Computed values

DFT (r2SCAN) gives Ba2LaO3 in Immm an average volume per atom of 19.6 Å^3/atom.
PET-OMAD-S (machine-learned potential) predicts that Al2InN6Sc2Y in Cm has an average volume per atom of 11.0 Å^3/atom.
HSEsol gives Sb2Te4Zn in Fd-3m an average volume per atom of 32.2 Å^3/atom.
DFT-PBEsol predicts that Cd3Hg2Se4Te in R3m has an average volume per atom of 29.5 Å^3/atom.
hybrid DFT (HSE06) gives Ag2CuIn2 in I4/mmm an average volume per atom of 19.3 Å^3/atom.
DFT-PBEsol gives VNiSi in C2/m an average volume per atom of 12.0 Å^3/atom.
MACE-MPA-0 (machine-learned potential) predicts that BiLiMn in P4/nmm (remark: not the ground state) has an average volume per atom of 24.1 Å^3/atom.
MACE-MPA-0 (machine-learned potential) gives Al2TaTi4W3 in P4mm an average volume per atom of 16.4 Å^3/atom.
DFT-PBEsol gives Ga2NSb in Pmc2_1 (6 GPa) an average volume per atom of 17.4 Å^3/atom.
DFT (r2SCAN) predicts that Au3La2 in I4/mmm has an average volume per atom of 25.2 Å^3/atom.
DFT (r2SCAN) predicts that SrPd2Ga3 in Cmcm has an average volume per atom of 19.2 Å^3/atom.
DFT (r2SCAN) gives zinc blende calcium telluride an average volume per atom of 44.3 Å^3/atom. In experiments on CaTe (Fm-3m), the volume is 31.93 Å³/atom (diffraction).